Calculated properties

Compound & Symmetry & Method & Remark & Result & measured \\
\hline
Ca1 F6 Rh1 & R-3, #148 & r²SCAN & - & magnetic ordering (Curie) temperature 1.9 K; T$_{MF}$ 2.5 K; T$_{CW}$ 2.5 K; total magnon bandwidth W$_{mag}$ 2.4 meV; spin-wave stiffness 6.0 meV Å²; micromagnetic exchange stiffness 0.02 pJ/m & - \\
F6 Ir1 Ni1 & P-31c, #163 & r²SCAN+U & - & magnetic ordering (Curie) temperature 41 K; T$_{MF}$ 53 K; T$_{CW}$ 48 K; total magnon bandwidth W$_{mag}$ 38 meV; spin-wave stiffness 51 meV Å²; micromagnetic exchange stiffness 0.64 pJ/m & - \\
O6 Sr3 Ta1 & C2/m, #12 & r²SCAN & - & magnetic ordering (Curie) temperature 101 K; T$_{MF}$ 166 K; T$_{CW}$ 166 K; total magnon bandwidth W$_{mag}$ 308 meV & - \\
Cl6 Cr1 K2 Rb1 & P2$_1$/c, #14 & r²SCAN+U+rVV10 & - & magnetic ordering (Curie) temperature 0.42 K; T$_{MF}$ 0.57 K; T$_{CW}$ 0.57 K; total magnon bandwidth W$_{mag}$ 0.22 meV; spin-wave stiffness 0.78 meV Å²; micromagnetic exchange stiffness 0.00 pJ/m & - \\
Cr1 Ir6 Ni1 & P4/mmm, #123 & r²SCAN & - & magnetic ordering (Curie) temperature 716 K; T$_{MF}$ 903 K; T$_{CW}$ 903 K; total magnon bandwidth W$_{mag}$ 372 meV & - \\
Mn1 O3 V1 & Cmcm, #63 & r²SCAN+U & - & magnetic ordering (Curie) temperature 73 K; T$_{MF}$ 155 K; T$_{CW}$ 18 K; total magnon bandwidth W$_{mag}$ 135 meV; spin-wave stiffness 29 meV Å²; micromagnetic exchange stiffness 0.93 pJ/m & Mn1 O3 V1 (Pnma): Curie-Weiss temperature = -154 K (for Mn, fitted between 120 and 200 K, from the magnetic susceptibility, on a polycrystal); Mn1 O3 V1 (triclinic ilmenite (phase I), P-1): Curie temperature = 70 K \\
Mn3 Rh1 V4 & P4/mmm, #123 & r²SCAN & may be wrong, to judge by measurements & magnetic ordering (Curie) temperature 2360 K; T$_{MF}$ 3100 K; T$_{CW}$ -4620 K; total magnon bandwidth W$_{mag}$ 790 meV & - \\
VCr4Mn5 & P4/mmm & r²SCAN & may be wrong, to judge by measurements & magnetic ordering (Curie) temperature 2370 K; T$_{MF}$ 3210 K; T$_{CW}$ -4690 K; total magnon bandwidth W$_{mag}$ 885 meV & - \\